Simulation summary

According to r2SCAN, Ba2PdPtO6 in P-3m1 has an average volume per atom of 15.1 Å³ per atom.
At the r2SCAN level, La3Sc2Al3O12 in Ia-3d shows an average volume per atom of 12.9 Å³ per atom.
According to HSE06, Ho2LuN3 in P-3m1 (remark: 4f levels left out) has a calculated bandgap energy of 0.87 eV.
According to r2SCAN, Ca2C2At in C2/c has a 2p-projected electron count per C site in the occupied bands of 3.5, an occupied C 2p band centre relative to EF of -4.95 eV, a 6p-projected electron count per At site in the occupied bands of 5.7 and an occupied At 6p band centre relative to EF of -4.73 eV.
According to HSE06+SOC, holes in ramsdellite TiO2 in Pnma has a (PF/τ)_max (300 K) of 11 ×10¹⁰ W/(m K² s), a (PF/τ)_max (600 K) of 31 ×10¹⁰ W/(m K² s) and a (PF/τ)_max (900 K) of 48 ×10¹⁰ W/(m K² s).
According to r2SCAN, ErMgPd in P-62m has an elastic constant C11 of 104 GPa, an elastic constant C12 of 65.8 GPa, an elastic constant C13 of 69.7 GPa, an elastic constant C33 of 98.6 GPa and an elastic constant C44 of 25.4 GPa.
At the r²SCAN+rVV10 level, the (101) facet of AgInTeS in I2_12_12_1 (top layer Ag, then S, from the bulk band edges) shows a surface ionization potential of 5.59 eV.
At the HSE06 level, Li2B2S5 in Cmcm shows a calculated maximum gap around the Fermi energy of 3.355 eV and a calculated energy gap between occupied and unoccupied states of 3.355 eV.
At the EAM (force field) level, Co2NiAl5 in I4mm (-2.4% uniaxial strain along [100]) shows an average volume per atom of 12.2 Å³ per atom.
At the r2SCAN level, Tl2CrPuS4 in P2/m shows a Cr magnetic moment of 3.00 μ_B and a Pu magnetic moment of 4.61 μ_B.
At the r²SCAN with HSE06 band edges level, substitutional Cl on the O site in orthorhombic perovskite yttrium cobaltite (site 8d at 0.2 0.55 0.69) shows a donor level (+/0) above Ev of 2.48 eV and a donor level (+/0) below Ec of 0.69 eV.
At the r²SCAN+rVV10 level, Tl4TiSe4 in P2_1/c shows a calculated bandgap energy of 2.19 eV.
According to r2SCAN, BaMgAu2 in R-3m has a Vzz at the Ba nucleus of -8.35 ×10²¹ V/m², an asymmetry parameter of the electric field gradient at Ba of 0.00, a modulus of the barium nuclear quadrupole coupling e²Qq/h of 47.6 MHz, a highest nuclear quadrupole resonance frequency of barium of 23.8 MHz, a Vzz at the Mg nucleus of 2.54 ×10²¹ V/m² and an asymmetry parameter of the electric field gradient at Mg of 0.00.
According to r2SCAN, 12R-Ba4ZrRu3O12 has a shear modulus G of 45 GPa and a Young's modulus of elasticity of 122 GPa.
According to r²SCAN+rVV10 shifted to the HSE06 gap, (NH4)4HgBr6 in P4/mnc has a photon energy hν at the 1 per micron onset of direct absorption of 3.55 eV, a calculated absorption threshold measured from the band-gap energy of 0.32 eV, a photon energy hν at the 10 per micron onset of direct absorption of 3.99 eV, a direct contribution to the absorption coefficient at 589 nm of 0.00 per μm and an ideal solar conversion efficiency of a 0.5 micron thick PV cell without phonon-assisted absorption of 1.1 %.
At the r²SCAN+rVV10 level, GaGeS in R-3m (at 600 K) shows a phonon thermal conductivity of 7.0 W/(m·K), an isotopically pure lattice thermal conductivity of 7.1 W/(m·K), a lattice thermal conductivity κL for 100 nm grains of 4.8 W/(m·K), a lattice thermal diffusivity αL of 3.8 mm²/s, a CV per unit volume of 1.83 MJ/(m³ K) and a heat-capacity-weighted anharmonic linewidth-to-frequency ratio in percent of 1.6.
At the r2SCAN level, LaPdCuLi in R3m (+2.4% shear strain between [11-20] and [1-100]) shows a D(E) averaged from about 0.2 eV below to about 0.2 eV above EF of 0.453 states/eV per atom, a mean Fermi speed of 4.648 10⁵ m/s, an E_strained − E_unstrained of 0.966 meV per atom and a shear stress component of 0.626 GPa.
At the r²SCAN+rVV10 level, La6PdCl11 in C2/m shows a formation energy per atom of -2.44 eV per atom.
According to r²SCAN+U+rVV10, CoCl2 in I-42d has a net spin moment of 0.00 μB/atom.
At the HSE06 level, Ti3Sn7O20 in Cmmm shows a calculated smallest direct gap of 3.75 eV, a calculated band gap with SOC of 3.75 eV, a ρ of 6.23 g/cc and an energy above the convex hull of competing phases of 35 meV per atom.
At the r²SCAN+rVV10 level, RbNaScCl5 in C2/c shows an electron effective mass of 3.40 m0.
According to r2SCAN, CaCuAgGe2 in I-4m2 has a formation energy per atom of -0.33 eV per atom.
At the r2SCAN level, Se0.45S0.4Te0.1As0.05 glass (remark: a learned potential made the glass) shows a static dielectric constant of 9.59.
At the r2SCAN level, YVO3 in Pnma shows a bulk modulus K of 199 GPa.
At the r²SCAN+rVV10 shifted to the HSE06 gap level, Na2AgBr3 in Immm shows a na(589 nm) of 1.88, a refractive index nb at 589 nm of 1.91 and a n (E ∥ c, λ = 589 nm) of 1.87.
Experiment gives Bi2OS2 (P4/nmm) a band gap of 0.99 eV (tetragonal layered, CeOBiS2 type, powder, diffuse reflectance). According to r2SCAN, Bi2OS2 in P4/nmm has a r2SCAN band gap before spin-orbit correction of 1.10 eV.
At the r2SCAN level, the (107) facet of La3Pd4Sb4 in Immm shows a WF of 3.84 eV.
According to PBEsol, NaLiS in P4/nmm has a lowest zone-center optical phonon frequency (negative if imaginary) of 138.6 cm⁻¹, a mean phonon thermal conductivity κph at a temperature of 300 K of 4.273 W/(m·K), a basal-plane (⊥ c) lattice thermal conductivity at T = 300 K of 4.539 W/(m·K), a phonon thermal conductivity along the c-axis at 300 K of 3.741 W/(m·K) and a mean phonon thermal conductivity κph at 300 K, excluding phonon-isotope scattering of 4.363 W/(m·K).
According to r2SCAN, InAlWO6 in P-31c (at 300 K) has a 50% thermal conductivity accumulation frequency at 100 nm grain size of 90 cm⁻¹ and a 90% thermal conductivity accumulation frequency at 100 nm grain size of 250 cm⁻¹.
At the r2SCAN level, Sc3Hf4TaN8 in R-3m shows an average Sc Bader charge of 1.76 e, an average Hf Bader charge of 2.12 e, an average Ta Bader charge of 1.92 e and an average N Bader charge of -1.96 e.
At the HSE06 level, MgZn3Se4 in I-42m shows a calculated smallest direct gap of 2.74 eV and a calculated band gap with SOC of 2.60 eV.
According to r2SCAN, a neutral Sc vacancy in B2 ScAl in Pm-3m (Sc-rich) has a formation energy without structural relaxation of 1.88 eV and a change in net magnetic moment of 0.0 μ_B.